Simulation summary

[EAM (force field)] tetrataenite (FeNi): volume per atom = 11.3 Å³/atom; vs lab value: volume 11.49 Å³/atom (diffraction)
[DFT (r2SCAN)] CuNiPdPt (space group I-4m2): bulk resistivity times mean free path along the axis where the product is largest = 12.7 ×10⁻¹⁶ Ω m², spin polarisation of the current = 58 %
[DFT (r2SCAN)] CuGe2As3 (space group Imm2): λ_dip (reflectance) = 620 nm, R at the reflectance dip = 40 %
[hybrid DFT (HSE06)] GePb4S3Se2 (space group I4mm): calculated energy band gap = 0.99 eV